Calculated properties

Pt₂HfSr (No. 123) was studied in HISS, where its lowest q = 0 optical phonon frequency ν_opt (minus sign if imaginary) equals 69.59 1/cm.
HgCs₂Cl₄ (No. 62) was studied in optB86b-vdW, where its atomic volume equals 34.7 A^3/atom. In the lab, it shows a volume of 35.38 Å³/atom (diffraction).
Hole transport in Te₃Se₄ (No. 12) was studied in HSE06 + SOC, where its Seebeck coefficient at 900 K and a carrier concentration of 1e+18 cm⁻³ equals 7 μV K⁻¹, its Seebeck coefficient at 900 K and a carrier concentration of 1e+19 cm⁻³ equals 7 μV K⁻¹, its Seebeck coefficient at 900 K and a carrier concentration of 1e+20 cm⁻³ equals 6 μV K⁻¹ and its Seebeck coefficient at 900 K and a carrier concentration of 1e+21 cm⁻³ equals 1 μV K⁻¹.
Within DFT-r2SCAN, melt-quenched amorphous silicon tantalum aluminum tellurium oxide (Si₀.₂₄Ta₀.₁₉Al₀.₀₆Te₀.₅₁O₂.₀₆₅) (remark: a learned potential made the glass) is found to have a static k value of 13.227.
A neutral Mo-on-S antisite defect (next to 2 Mo and 1 W) in a sheet of MoWZrS₆ (27-atom cell, μi = μi(pure element)) was studied in mBEEF (remark: doubtful: it includes the strain energy of another functional's geometry), where its formation energy E_f equals 3.40 eV.
Within SG4, Ca2Au5Al2 (P4/mmm) (+1% biaxial strain in the (100) plane) is found to have an E_strain of 1.006 meV per atom and a mean in-plane normal stress in the tension-positive convention of 0.757 GPa.
Within DFT-r2SCAN, ZnSr₂Ge₂Si (No. 194) is found to have an ε1 at 633 nm of 14 and a dielectric loss factor ε″ at 633 nm wavelength of 23.
C₈H₈FNO₂ (No. 14) was studied in r²SCAN+rVV10, where its density of states effective mass for electrons equals 6.6 mₑ, its effective density of states for electrons at room temperature equals 4.2e+20 per cm³, its energy separation between the two lowest conduction bands equals 0.00 eV, its mh* equals 8.6 mₑ, its effective hole mass for density of states calculations equals 11 mₑ and its effective density of states at the valence band edge at room temperature equals 9.7e+20 per cm³.